Task: estimate the r2SCAN+rVV10 result for PdCoO2 (01-12) on top of cubic GaN (110).
Answer: shortest distance across the interface 1.90 angstrom and dipole-induced potential shift at the interface 0.234 eV

Q: What does DFT-LDA give for cubic lead zirconate [Pm-3m, cubic]?
A: The electron band mass is 0.26 m₀.

Task: estimate the r²SCAN result for sodalite-type zinc oxide.
Answer: volume 14 Å³ per atom
When ZnO (P63mc) is measured, the volume is 11.90 Å³/atom (298 K, diffraction).

Task: estimate the r²SCAN result for tetragonal LaNiRhSb2 [P4/nmm, tetragonal].
Answer: B0 111 GPa